SrAl2S4 [Cccm] by an estimate of Ce³⁺'s light (PBEsol ΔSCF and a learned potential's force constants, scaled to measurement) => predicted energy of the 5d–4f luminescence of Ce³⁺ 3.06 eV